First-principles data

Task: estimate the LDA result for GaAl2P3 [I-4m2].
Answer: volume 20 Å³/atom

Task: estimate the LDA result for Mg8Pb3Si [Pm-3m].
Answer: volume 25 Å³/atom

Experimentally, KNd2CuS4 (Cmcm) has a volume of 24.27 Å³/atom (diffraction).
Q: What does r2SCAN give for orthorhombic KNd₂CuS₄ [Cmcm]?
A: The volume is 25 Å³/atom.

Q: What does rev-vdW-DF2 give for orthorhombic Hg₂CdI₆ [C222]?
A: The volume is 41 Å³/atom.

Task: estimate the PBEsol result for orthorhombic VMoN₂ [Pmm2].
Answer: volume 9 Å³/atom

Task: estimate the PET-MAD-S 1.6 (machine-learned potential) result for PtAg3 [Pmmm].
Answer: volume 17 Å³/atom

Task: estimate the r2SCAN result for LaAgO2 [R-3m].
Answer: volume 19 Å³/atom

Q: What does PW91 give for trigonal ordered In₀.₅Ga₀.₅P [P3m1] (under uniaxial strain of +3.6% in the [0001] direction)?
A: The volume is 24 Å³/atom.

Task: estimate the r2SCAN result for triclinic Rb₂Pb₂Si₄O₁₁ [P-1].
Answer: volume 17 Å³/atom

Task: estimate the r2SCAN result for trigonal Li₈AlN [P3m1].
Answer: volume 18 Å³/atom

Q: What does rSCAN give for tetragonal CaPbTi₂O₆ [P4/mmm]?
A: The volume is 12 Å³/atom.

As measured, TeO2 (P41212) has a volume of 14.66 Å³/atom (diffraction).
Q: What does r2SCAN give for alpha-TeO₂?
A: The volume is 15 Å³/atom.